Task: estimate the PBEsol+D3(BJ) result for Fr2 H6 Pd1 (Fm-3m) (pressure: 3 GPa).
Answer: lowest optical phonon at the zone centre (negative if imaginary) 58.55 cm⁻¹, mean electronic relative permittivity 3.519, long-wavelength refractive index (mean over directions) 1.876 and birefringence (extraordinary less ordinary index) 0.000

Q: What does HSE06 give for an O vacancy in melt-quenched amorphous O-In-Ga-Zn (14.3 at.% In, 14.3 at.% Ga and 14.3 at.% Zn, balance O) (mean over sites, Fermi level at the valence band's top, against O2 molecules) (remark: this method failed its lab check; a learned potential made the glass)?
A: The formation energy (charge +2) is -2.32 eV and the formation energy (charge 0) is 3.48 eV.

Task: estimate the r2SCAN with HSE06's shift result for a-Sb58Te42 (at.%) (remark: a learned potential made the glass).
Answer: refractive index at 1550 nm 5.637

Task: estimate the DD-RSH-CAM result for an interstitial hydrogen atom in Ag3 Cu3 P2 S8 (P1).
Answer: transition level above valence band (+1/-1) 1.66 eV and transition level below conduction band (+1/-1) 1.12 eV

Q: What does r2SCAN give for Ba1 Pt2 Sn4 Sr1 (Amm2)?
A: The unscreened plasma energy of free electrons is 4.23 eV, the least unscreened plasma energy over polarisations is 3.53 eV, the lowest plasmon is 12.09 eV, the sunlight absorbed by an opaque piece is 49 %, the daylight through a 10 nm film is 33 % and the width of hyperbolic range is 0.00 eV.

Task: estimate the r2SCAN+rVV10 result for TaNi3(001) on a BiOF(001) substrate (remark: this method failed a lab check: work of separation).
Answer: work of separation 0.866 J/m²

Task: estimate the r2SCAN result for TiNbAuGa (Pmmm).
Answer: resistivity times mean free path along worst axis 19.4 ×10⁻¹⁶ Ω m²

Q: What does r2SCAN give for Al1 Ca1 Mg11 (C2/m)?
A: The interband ε2 (0.5 eV) is 152, the interband ε2 (0.75 eV) is 87, the interband ε2 (1 eV) is 64, the interband ε2 (1.25 eV) is 50, the interband ε2 (1.5 eV) is 34 and the interband ε2 (2 eV) is 14.

Q: What does r2SCAN + SOC give for holes in Li3 O4 Sb1 (P2/c)?
A: The highest power factor over relaxation time (300 K) is 29 ×10¹⁰ W/(m K² s), the highest power factor over relaxation time (600 K) is 41 ×10¹⁰ W/(m K² s) and the highest power factor over relaxation time (900 K) is 43 ×10¹⁰ W/(m K² s).

Task: estimate the PBE+D3 result for thenardite (Na2SO4) (Fddd).
Answer: volume 12.6 Å³/atom
In experiments on Na2SO4 (Fddd), the volume is 12.67 Å³/atom (diffraction).

Q: What does r2SCAN+rVV10 give for cubic K2TeCl6 (Fm-3m)?
A: The mean electron mass is 0.55 m_e.

Q: What does r2SCAN give for Au1 In4 Pt3 Sr2 (P-4m2)?
A: The colour CIELAB (L*) is 85, the colour CIELAB (a*) is -2, the colour CIELAB (b*) is 10 and the colour CIELAB (C*) is 10.

Q: What does r2SCAN give for Co2 Dy1 Ge2 (I4/mmm)?
A: The vibrational free energy (50 K) is 34 meV/atom, the vibrational free energy (100 K) is 30 meV/atom, the vibrational free energy (200 K) is 13 meV/atom, the vibrational free energy (298 K) is -15 meV/atom, the vibrational free energy (600 K) is -143 meV/atom and the vibrational free energy (1000 K) is -372 meV/atom.

Task: estimate the r2SCAN+rVV10 with HSE06 band edges result for the SmSF(001)/NaCl(100) interface, fit 2 (remark: 4f levels left out).
Answer: valence offset (film less substrate) 1.20 eV and conduction offset (film less substrate) -3.45 eV

Q: What does r2SCAN give for La2 O7 Sc1 Ta1 (Imma)?
A: The gap slope with pressure is 7.0 meV/GPa, the calculated gap slope with log volume is -1.19 eV, the calculated least direct gap slope with log volume is -0.57 eV and the hydrostatic bulk modulus is 171 GPa.

Task: estimate the r2SCAN result for Ag1 La2 Y1 (P4mm).
Answer: electrons outside the atoms per formula unit 0.04